Computed values

cubic RbSm₃F₁₀ [#225] by r²SCAN (remark: without LO-TO splitting) -> top optical phonon 491 cm-1
monoclinic NbSn₃S₅Se₃ [#8], under an applied pressure of 2 GPa by r²SCAN -> density of states within about 0.4 eV of the Fermi level 0.294 states/eV per atom
monoclinic La₂ScGaO₆ [#14], T = 600 K by r²SCAN -> lattice thermal conductivity (a) 2.8 W/(m K), lattice thermal conductivity (b) 2.3 W/(m K), lattice thermal conductivity (c) 2.7 W/(m K)
orthorhombic Ca₆Ga₂Sn [#71] by r²SCAN -> computed band gap with spin-orbit coupling 0.00 eV
monoclinic Sr₃Si₂As₄ [#15], T = 300 K by r2SCAN+rVV10 -> frequency below which heat is carried (50%) 48 cm-1, frequency below which heat is carried (90%) 115 cm-1
orthorhombic Cs₂LiNbTe₄ [#70] by r2SCAN+rVV10 -> field gradient Vzz (Cs) 4.88 ×10²¹ V/m², field gradient's asymmetry (Cs) 0.95, quadrupole coupling size (Cs) 0.405 MHz, highest NQR line (Cs) 0.078 MHz, field gradient Vzz (Li) -0.057 ×10²¹ V/m², field gradient's asymmetry (Li) 0.22
orthorhombic C₄H₁₂Cl₄N₂Pt [#64] by r2SCAN+rVV10 -> bulk modulus 19 GPa
monoclinic Rb₂Hg₂PdBr₈ [#12], negative charge carriers (e⁻) by HSE06 + spin-orbit coupling -> highest power factor over relaxation time (300 K) 15 ×10¹⁰ W/(m K² s), highest power factor over relaxation time (600 K) 20 ×10¹⁰ W/(m K² s), highest power factor over relaxation time (900 K) 23 ×10¹⁰ W/(m K² s)
monoclinic CsPbPSe₄ [#11] by r2SCAN+rVV10 -> energy above hull 0.0 meV/atom, cohesive energy 3.31 eV/atom, density 5.24 g/cm³, formation energy with spin-orbit coupling -0.667 eV/atom; vs observed: CsPbPSe4 (orthorhombic, Pnma): density 5.226 g/cm³ (calculated from X-ray cell)
hematite (Fe₂O₃) by r2SCAN0 -> elastic constant C33 355 GPa, elastic constant C44 100 GPa, elastic constant C66 106 GPa; vs observed: C33 299.2 GPa (single crystal, 298 K, ultrasonic), C44 85.69 GPa (hematite, single crystal, 298 K), C66 93.5 GPa (hematite, single crystal)
tetragonal Cu₄TiSe₄ [#121] by r²SCAN (remark: signs depend on the cell's orientation) -> ions' part of the Pockels coefficient (r63) -0.70 pm/V, ions' part of the Pockels coefficient (r41) -1.03 pm/V
monoclinic Si(SeO₃)₂ [#14], T = 600 K by r²SCAN -> frequency below which heat is carried (50%) 68 cm-1, frequency below which heat is carried (90%) 244 cm-1
monoclinic LiVO3 [C2/c] by r²SCAN -> field gradient Vzz (V) -3.24 ×10²¹ V/m², field gradient's asymmetry (V) 0.80, quadrupole coupling size (V) 4.07 MHz, highest NQR line (V) 0.813 MHz
rhombohedral Sc₄RhNi₂Zn [#166] by r²SCAN -> lattice constant a 4.535 Å, lattice constant c 22.33 Å, density 5.832 g/cm³, mean distance to the nearest neighbour 2.746 Å
LuOBr [R-3m] by r2SCAN+D3(BJ) -> volume 20 Å³/atom; vs observed: LuOBr (P4/nmm): volume 19.73 Å³/atom (293 K, diffraction)
monoclinic La₄N₂Se₃ [#15], p-type transport by HSE06 + spin-orbit coupling -> highest power factor over relaxation time (300 K) 16 ×10¹⁰ W/(m K² s), highest power factor over relaxation time (600 K) 22 ×10¹⁰ W/(m K² s), highest power factor over relaxation time (900 K) 26 ×10¹⁰ W/(m K² s)